DFT results

r2SCAN meta-GGA gives PtMn3S6 in #12 a bulk modulus of 54 GPa. r2SCAN meta-GGA predicts that Sn2InMg7 in #139 has a bulk modulus of 45 GPa. r2SCAN meta-GGA predicts that Co7AlO12 in R-3 has a bulk modulus of 277 GPa. r2SCAN meta-GGA gives Pt5Pd2Fe in #139 a bulk modulus of 232 GPa. r2SCAN meta-GGA predicts that wurtzite manganese(II) selenide has a bulk modulus of 52 GPa. r2SCAN+rVV10 predicts that In2Na2GeSe6 in #9 has a bulk modulus of 22 GPa. When ZrO2 (P21/c) is measured, the bulk modulus is 187 GPa (single crystal, average of single-crystal elastic constants from Brillouin scattering). BLYP predicts that monoclinic ZrO2 in P21/c has a bulk modulus of 180 GPa. r2SCAN meta-GGA gives Sr2Pt4Si2As in I-4m2 a bulk modulus of 114 GPa. r2SCAN meta-GGA gives NdIr3 in R-3m a bulk modulus of 211 GPa. DFT (PBEsol) predicts that Ca4LaYSe6 in C2/m has a bulk modulus of 60 GPa. r2SCAN+rVV10 predicts that Bi5AgBa8 in #82 has a bulk modulus of 26 GPa. r2SCAN meta-GGA gives MnFe5Co6 in Immm a bulk modulus of 200 GPa.